Computed values

Task: estimate the r2SCAN meta-GGA result for Cs2RhU3O12 (cesium rhodium uranium oxide) (R-3m).
Answer: U 5f electron count per atom (filled states) 2.4, barycentre of the filled part of the U 5f band referenced to the valence band edge Ev -2.56 eV, O 2p electron count per atom (filled states) 4.6 and barycentre of the filled part of the O 2p band referenced to the valence band edge Ev -2.85 eV

Q: What does r²SCAN+rVV10 give for KEuPSe4 (P21/m)?
A: The E_above_hull is 13 meV/atom, the cohesive energy is 3.68 eV/atom and the density ρ is 4.49 g cm⁻³.

Q: What does PBEsol with spin–orbit coupling give for the Hf-Ni-Au compound HfNiAu (I4mm)?
A: The ħω_max is 24 meV.

Task: estimate the HSE06 hybrid DFT result for a random alloy of Y0.967Ru0.033N (Fm-3m).
Answer: computed bandgap 0.84 eV

Task: estimate the PBE0 result for F on O's site next to Zn on In's site in bixbyite In2O3 (Ia-3).
Answer: pair binding energy for F_O (q = +1) + Zn_In (q = 0) ⇌ (F_O–Zn_In) (q = +1) (energy cost of separating the pair) 0.42 eV and pair binding energy for F_O (q = +1) + Zn_In (q = -1) ⇌ (F_O–Zn_In) (q = 0) (energy cost of separating the pair) 0.73 eV

Task: estimate the r2SCAN meta-GGA result for SrCuIn3 (I4mm).
Answer: single-crystal elastic constant C11 91.0 GPa, single-crystal elastic constant C12 19.3 GPa, single-crystal elastic constant C13 44.8 GPa, single-crystal elastic constant C33 80.1 GPa, single-crystal elastic constant C44 29.7 GPa and single-crystal elastic constant C66 27.8 GPa

Task: estimate the r²SCAN+rVV10 result for a neutral Mn vacancy in YCuMnGe2 (yttrium copper manganese germanide) (I-4m2) (25-atom cell, from the pure elements) (remark: doubtful: it includes the strain energy of another functional's geometry).
Answer: formation enthalpy 0.89 eV

Q: What does r²SCAN with HSE06 band edges give for a substitutional Tb impurity at the Ba site in BaZnGaF7 (barium zinc gallium fluoride) (P21/c) (in the growth that favours it most)?
A: The formation energy with the Fermi level at midgap is 0.02 eV.

Task: estimate the HSE06 with spin–orbit coupling result for holes in MgCdS2 (R3m).
Answer: S (600 K, doping 1e+18 cm⁻³) 682 uV/K, S (600 K, doping 1e+19 cm⁻³) 484 uV/K, S (600 K, doping 1e+20 cm⁻³) 290 uV/K and S (600 K, doping 1e+21 cm⁻³) 116 uV/K

Q: What does DFT (PBEsol) give for Na2RuBr6 (sodium ruthenium bromide) (R-3) (remark: doubtful: it includes the strain energy of another functional's geometry)?
A: The formation enthalpy is -0.96 eV/atom.

Q: What does r2SCAN meta-GGA give for PdPtBi2 (P-3m1)?
A: The cell volume per atom is 22.8 Å³ per atom.

Task: estimate the r2SCAN meta-GGA result for the Ti-Mo compound Ti2Mo (C2/m).
Answer: computed bandgap 0.00 eV

Task: estimate the r2SCAN meta-GGA result for the (110) facet of half-Heusler IrTiSb (F-43m) (IrTiSb termination above IrTiSb, from the bulk band edges).
Answer: surface EA 3.48 eV

Task: estimate the PET-OMat-S (machine-learned potential) result for Ti2Al (Cmcm).
Answer: formation enthalpy -0.31 eV/atom

Task: estimate the r2SCAN meta-GGA result for La2CuMnS5 (Cmc21).
Answer: electronic density of states at the Fermi level N(EF) 0.35 per eV per atom

Task: estimate the r2SCAN meta-GGA result for the Sc-Mg-Rh compound Sc5Mg4Rh (P4/mmm).
Answer: modulus of hydrostatic compression 53.6 GPa

Q: What does MACE-MPA-0 (machine-learned potential) give for the Nb-Au compound NbAu5 (Cmmm) (remark: doubtful: it relaxed to a cell whose proportions differ from the given one's by over 8%)?
A: The minimum optical phonon frequency ω_min at the Γ point (imaginary modes negative) is 52.61 cm^-1.

Q: What does DFT (PBEsol) give for B4P3As (Amm2)?
A: The bulk elastic modulus is 162 GPa.

Q: What does r²SCAN+rVV10 give for non-crystalline Ge38As32S30 (remark: a learned potential made the glass; its conductivities tend to be high)?
A: The Cahill-Pohl minimum thermal conductivity at 300 K is 0.46 W m⁻¹ K⁻¹, the glass-limit thermal conductivity from Cahill's formula for T ≫ ΘD is 0.48 W m⁻¹ K⁻¹, the longitudinal acoustic (LA) sound velocity vLA is 3.37 km/s and the transverse speed of sound is 1.90 km/s.

Task: estimate the r²SCAN+U result for Li4FeNbTe2O12 (P1).
Answer: energy offset ΔE to the next same-spin valence band 0.02 eV

Q: What does r2SCAN meta-GGA give for the Co-Ag-Ni-Cu compound CoAg2Ni6Cu6 (Fmm2) (at 4 GPa)?
A: The net magnetic moment μ is 0.37 Bohr magnetons per atom.

Task: estimate the HSE06 hybrid DFT result for Tl2Ge2O5 (Pbcn).
Answer: net magnetic moment μ 0.00 Bohr magnetons per atom

Task: estimate the r²SCAN+rVV10 result for B3 AlSb(100) grown on tetragonal AlInAs2(100) [zincblende (110)].
Answer: work of separation 1.31 J/m², shortest nearest-neighbour distance across the interface 2.39 Å and interfacial dipole shift 0.79 eV

Q: What does a hybrid's calculation of manganese's light (HSE06 ΔSCF on r²SCAN+U's structure, scaled to measurement) give for Ca5Mg4As6O24 (I4122)?
A: The Mn²⁺ emission energy is 2.01 eV.